DFT results

Q: What does r2SCAN and r2SCAN+rVV10 give for Cs2Se (Pnma)?
A: The max. polar LO freq. is 141 1/cm.

Q: What does DFT (r2SCAN) give for Nb6SrO16 (Amm2, no. 38)?
A: The maximum electronic contribution to the Pockels coefficient is 0.25 pm/V.

Task: estimate the hybrid DFT (HSE06) result for NiPt (P2_13, no. 198).
Answer: average volume per atom 14.1 Å^3/atom

Task: estimate the GAM result for MoTiN (Imma, no. 74).
Answer: formation energy -0.35 eV/atom

Q: What does r2SCAN+rVV10 give for Cs2PSe5 (P-1, no. 2)?
A: The hole effective mass mh* at 21° from the b* axis is 1.2 m0, the hole mass along an axis tilted 15° from [011] is 2.8 m0 and the effective mass of holes normal to the (100) plane is 17 m0.

Q: What does HSE06 with spin–orbit coupling give for lanthanum tantalum oxynitride (Fmmm, no. 69)?
A: The intrinsic thermopower at 900 K is -560 μV K⁻¹.

Q: What does HSE06 with spin–orbit coupling give for GaAs/AlP0.4375Sb0.5625 on GaAs(001)?
A: The calculated energy gap of GaAs is 1.30 eV and the calculated energy gap of AlP0.4375Sb0.5625 is 1.03 eV.

Q: What does DFT (r2SCAN) give for barium perchlorate (Fddd, no. 70)?
A: The optical dielectric constant is 2.53, the ε_ion is 5.29, the refr. index is 1.59, the refractive index anisotropy (Δn) is 0.033, the R (below Eg) is 0.052 and the αel is 12.4 Å³ per formula unit.

Q: What does DFT (r2SCAN) give for NbTa3Li4O12 (R3, no. 146)?
A: The root-mean-square displacement of lithium along the c axis at 298 K is 0.135 Å, the root mean square atomic displacement (Li, ⊥ c, 298 K) is 0.112 Å, the root-mean-square displacement of tantalum along the c axis at 298 K is 0.054 Å, the root mean square atomic displacement (Ta, ⊥ c, 298 K) is 0.058 Å, the root-mean-square displacement of niobium along the c axis at 298 K is 0.056 Å and the root mean square atomic displacement (Nb, ⊥ c, 298 K) is 0.060 Å.

Task: estimate the DFT (r2SCAN) result for AlRu5Ti2B2 (P4/mbm, no. 127).
Answer: imaginary dielectric function ε2 (interband only) at 0.5 eV 64, imaginary dielectric function ε2 (interband only) at 0.75 eV 37, imaginary dielectric function ε2 (interband only) at 1 eV 30, imaginary dielectric function ε2 (interband only) at 1.25 eV 19, imaginary dielectric function ε2 (interband only) at 1.5 eV 17 and imaginary dielectric function ε2 (interband only) at 2 eV 25

Task: estimate the DFT (r2SCAN) result for K3InF7 (Cm).
Answer: energy above the convex hull 38 meV per atom, cohesive energy 3.70 eV/atom and mass density 3.23 g cm⁻³

Q: What does r2SCAN+SOC give for the (110) surface of Ru4VSc3 (P4/mmm, no. 123) (6.6 Å film)?
A: The work function Φ is 4.29 eV.

Q: What does hybrid DFT (HSE06) give for As on Al's site in amorphous Al2SiO5 (remark: this method missed its lab check; a learned potential made the glass; HSE06 spreads holes too much in silica)?
A: The site-to-site standard deviation of the vertical transition level (+2 → +1) relative to the valence band maximum is 0.44 eV, the site-to-site standard deviation of the vertical transition level (+1 → 0) relative to the valence band maximum is 0.81 eV, the site-to-site standard deviation of the vertical transition level (0 → +1) relative to the valence band maximum is 0.46 eV and the site-to-site standard deviation of the vertical transition level (-1 → 0) relative to the valence band maximum is 0.45 eV.

Task: estimate the hybrid DFT (HSE06) result for HgCuAgGeS4 (I-4, no. 82).
Answer: calculated VBM–CBM gap 1.04 eV

Task: estimate the r2SCAN+rVV10 result for C9H19O4PSi (P2_1, no. 4).
Answer: average Bader volume per H atom 6.6 Å^3, average Bader volume per Si atom 4.4 Å^3, average Bader volume per C atom 12.3 Å^3, average Bader volume per P atom 3.8 Å^3 and average Bader volume per O atom 16.3 Å^3

Task: estimate the hybrid DFT (HSE06) result for Cm2SeCl4 (C2/c, no. 15).
Answer: calculated direct band gap 4.24 eV and calculated Eg (with SOC) 3.83 eV

Task: estimate the r2SCAN+rVV10 result for C6H6BrClKNO3S (P2_1/c, no. 14).
Answer: EFG Vzz (Br) 94.4 ×10²¹ V/m², η of the EFG at Br 0.02, Br quadrupolar coupling magnitude 705 MHz, highest Br NQR frequency 353 MHz, EFG Vzz (Cl) 34.9 ×10²¹ V/m² and η of the EFG at Cl 0.11

Task: estimate the DFT (r2SCAN) result for the (101) surface of VK2O2F3 (Pnma, no. 62) (terminated by 2 O, with K beneath, from the bulk band edges).
Answer: surface electron affinity χ 3.10 eV

Q: What does r2SCAN+rVV10 give for CaAgTeBr (R-3m)?
A: The single-layer thickness (outermost atoms, center to center) is 10.62 Å, the layer strain upon isolation from the bulk is -0.4 %, the interlayer spacing in the crystal is 13.44 Å and the d_min (interlayer, atom to atom) is 3.89 Å.

Q: What does DFT (r2SCAN) give for NiMg3Y4 (P4/mmm, no. 123)?
A: The shear modulus G is 22.0 GPa, the modulus of elasticity is 57.5 GPa, the Poisson's coefficient ν is 0.31, the mass density is 3.99 g cm⁻³, the bulk modulus −V(∂P/∂V) is 48.6 GPa and the universal anisotropy is 1.8.

Task: estimate the DFT (r2SCAN) result for the (0001) surface of BaAu5 (P6/mmm) (ending in half a plane of Au over BaAu2).
Answer: half the trace of the surface stress tensor (tensile positive) 1.4 N/m

Q: What does DFT (r2SCAN) give for Fe2NiGaN (P4/mmm) (remark: metallic, and in good metals electrons carry most of the heat)?
A: The K/G is 1.92, the longitudinal sound velocity vL is 6.24 km s⁻¹, the sound velocity vT (shear mode) is 3.46 km s⁻¹, the average sound velocity is 3.85 km s⁻¹, the ΘD is 518 K and the glass limit of κ_lat is 1.5 W/mK.

Task: estimate the r2SCAN+rVV10 result for AgInTeSe (R3m).
Answer: F_vib including zero-point energy at 50 K 17 meV per atom, F_vib including zero-point energy at 100 K 8 meV per atom, F_vib including zero-point energy at 200 K -24 meV per atom, F_vib including zero-point energy at 298 K -68 meV per atom, F_vib including zero-point energy at 600 K -247 meV per atom and F_vib including zero-point energy at 1000 K -545 meV per atom

Task: estimate the hybrid DFT (HSE06) result for TiSrRbCl6 (Cc, no. 9).
Answer: calculated VBM–CBM gap 2.72 eV

Task: estimate the PET-OMat-S+D3(BJ) (machine-learned potential) result for C10H10Cl2CdN6O2 (P-1).
Answer: average volume per atom 10.7 Å^3/atom

Q: What does r2SCAN+rVV10 give for the Nb5Te4(100) (I4/m)/W(100) (Pm-3n) interface?
A: The interface separation energy is 2.56 J m⁻², the minimum interfacial distance is 2.63 Å and the work function of Nb5Te4 minus that of W is -0.38 eV.

Task: estimate the r2SCAN+rVV10 result for amorphous Si66La34 oxynitride with 15% N (remark: a learned potential made the glass; this method failed its lab check; its conductivities tend to be low).
Answer: Allen-Feldman thermal conductivity at 600 K 0.822 W/mK

Q: What does vdW-DF2 give for Er2Ba3P4S16 (Pbcn, no. 60)?
A: The average volume per atom is 26.9 Å^3/atom.
In experiments on it, the volume is 24.56 Å³/atom (293 K, diffraction).

Task: estimate the DFT (r2SCAN) result for Ni7SbAs2 (I4/mmm, no. 139).
Answer: unscreened Drude plasma energy 4.31 eV, minimum Drude plasma frequency over polarization directions 2.66 eV, lowest plasmon energy 20.11 eV, localized surface plasmon resonance quality factor −ε1/ε2 at 633 nm 0.31, solar absorptance αs (opaque) 40 % and T_lum (film thickness 10 nm) 33 %

Q: What does r2SCAN+rVV10 give for Ga2Cd3Te6 (C2, no. 5)?
A: The hole effective mass at 3 degrees from the crystallographic c direction is 0.37 m0, the hole effective mass along b is 0.67 m0 and the m* of holes at 3° from the normal to (100) is 2.0 m0.

Q: What does DFT (r2SCAN) give for zinc oxide (R3m, no. 160)?
A: The maximum longitudinal piezoelectric coefficient e33* is 1.17 C m⁻², the piezoelectric coefficient d33 maximized over crystal orientation is 10.0 pC/N, the highest piezoelectric d constant for shear deformation is 15.2 pC/N, the magnitude of the hydrostatic piezoelectric coefficient dh is 0.0 pC/N, the maximum longitudinal piezoelectric voltage coefficient g33* is 98.1 mV m/N and the largest squared thickness coupling factor is 6.7 %.

Task: estimate the MACE-MPA-0 (machine-learned potential) result for Pt4Mo (R-3m, no. 166).
Answer: lowest optical phonon frequency at Γ (imaginary shown as negative) 41.55 1/cm